K2LiPaO4 (P2/m); r²SCAN shifted to the HSE06 gap; onset of direct absorption at 1 per μm 5.67 eV; theoretical onset above band gap 0.67 eV; onset of direct absorption at 10 per μm 6.32 eV; direct absorption at 589 nm 0.00 per μm; efficiency of an ideal solar cell 0.5 μm thick by direct absorption 0.0 %
Nb2TiPtS8 (P3m1, trigonal), S_i^× center, 36-atom simulation cell; GFN1-xTB (tight binding); density of states within about 0.4 eV of the Fermi level 0.834 states/eV per atom
SnPtCa2O6 (P21/c, monoclinic), H_i center; r²SCAN with HSE06 band edges; transition level above valence band (+1/0) 2.02 eV; transition level below conduction band (+1/0) 0.74 eV
Rh2TiHf (P4/mmm, tetragonal); DFT-r2SCAN; unscreened plasma energy of free electrons 4.91 eV; least unscreened plasma energy over polarisations 4.80 eV; lowest plasmon 12.70 eV; sunlight absorbed by an opaque piece 42 %; daylight through a 10 nm film 23 %; width of hyperbolic range 0.00 eV
Ru2V (Immm, orthorhombic), +1.6% (100) biaxial strain, out-of-plane dimension fixed; DFT-PBEsol; lowest optical phonon at the zone centre (negative if imaginary) 75.96 cm⁻¹
Co3Mn2Cr (Cmmm, orthorhombic); DFT-r2SCAN; electrons per atom (filled shells, Cr 3d) 5.2; band centre from the Fermi level (filled shells, Cr 3d) -2.08 eV; electrons per atom (filled shells, Mn 3d) 5.7; band centre from the Fermi level (filled shells, Mn 3d) -2.21 eV; electrons per atom (filled shells, Co 3d) 7.8; band centre from the Fermi level (filled shells, Co 3d) -2.11 eV
PbIn4Sr3 (Cmcm, orthorhombic); DFT-r2SCAN; volume 31.6 Å³/atom
InS (P63mc, hexagonal); r²SCAN+rVV10 (remark: without LO-TO splitting); highest zone-center phonon 296 cm-1 [experiment: InS (Pnnm): highest zone-centre phonon 317.6 cm⁻¹ (single crystal, 300 K, Raman scattering)]
VSrBaF6 (P-31c, trigonal); r²SCAN+U; mean Bader charge (Ba) 1.75 e; mean Bader charge (Sr) 1.71 e; mean Bader charge (V) 1.61 e; mean Bader charge (F) -0.84 e
Ca4V2O9 (P21/c); r²SCAN+U; formation energy -3.01 eV/atom
K2Ag2MgBr6 (C2/m); r²SCAN+rVV10 shifted to the HSE06 gap; refractive index at 589 nm (at 18° from c) 1.84; refractive index at 589 nm (along b) 1.88; refractive index at 589 nm (at 13° from a) 1.93
Pd3Ti2Zr (P4/mmm, tetragonal); DFT-r2SCAN; interband ε2 (3 eV) 11; interband ε2 (5 eV) 11
Pnma Li3PO4(101) on Pmc21 AlInN2(010) [wurtzite (10-10)]; r²SCAN+rVV10 with HSE06 band edges; valence offset (film less substrate) -2.50 eV; conduction offset (film less substrate) 2.95 eV
InMn2C (P63/mmc, hexagonal); DFT-r2SCAN; volume 12.9 Å³/atom
ScLi3Br4Cl2 (C2, monoclinic); r²SCAN+SOC; valence spin splitting 0.00 meV; valence spin splitting coefficient α 0.05 eV Å; conduction spin splitting 0.00 meV
HgAg2GeSe2S2(20-1) slab (C2, monoclinic); r²SCAN+rVV10 (remark: perhaps lowered by a distortion); surface energy 0.45 J/m2
Si(111) contacted by Na; r²SCAN with HSE06 band edges; electron barrier 0.75 eV; hole barrier 0.37 eV [experiment: Na on Si: Schottky barrier for electrons 0.43 eV (300 K, n-type)]
IrMo, (110) thin film, ~10 Å thick ({100} of the parent cubic lattice), outermost Ir replaced by Rh; HSEsol; density of states within about 0.2 eV of the Fermi level 0.653 states/eV per atom
Al3Ti2 (C2/m, monoclinic); SevenNet-l3i5 (machine-learned potential) (remark: doubtful: it relaxed to a cell whose proportions differ from the given one's by over 8%; without LO-TO splitting); highest zone-center phonon 334 cm-1
Al2SrO4(100) slab (C2, monoclinic); r²SCAN+rVV10; surface energy 1.60 J/m2
NbCu3Se2S2 (Cmm2, orthorhombic); DFT-HSE06; electronic permittivity 5.89; refractive index 2.43; birefringence 0.043; reflectance below the gap 0.173; electronic polarisability 25.6 Å³ per formula unit
rhombohedral S (R-3); HSE06+D3; volume 26.0 Å³/atom [experiment: volume 23.56 Å³/atom (183 K, diffraction)]
C11H20N2O3 (P1, triclinic); r²SCAN+rVV10; electron density of states mass 8.2 m_e; effective density of conduction states at 300 K 5.9e+20 per cm³; distance to the next conduction band 0.29 eV; hole mass 6.0 m_e; hole density of states mass 13 m_e; effective density of valence states at 300 K 1.2e+21 per cm³
TaLaO4 (P2/c, monoclinic), for T = 300 K; DFT-r2SCAN; frequency below which heat is carried (50%) 61 cm-1; frequency below which heat is carried (90%) 267 cm-1